r2SCAN meta-GGA predicts that NbRuSb half-Heusler has a mean atomic volume of 19.5 Å³ per atom.
r2SCAN meta-GGA predicts that Tl2SeO3 (Cm) has a mean atomic volume of 21.1 Å³ per atom.
DFT (PBE) gives hexagonal BP (P-6m2) a mean atomic volume of 10.5 Å³ per atom. When BP (F-43m) is measured, the volume is 11.77 Å³/atom (diffraction).
PET-OMAD-S (machine-learned potential) predicts that OsSi (Pm-3m) has a mean atomic volume of 12.6 Å³ per atom. When OsSi (P213) is measured, the volume is 13.22 Å³/atom (diffraction).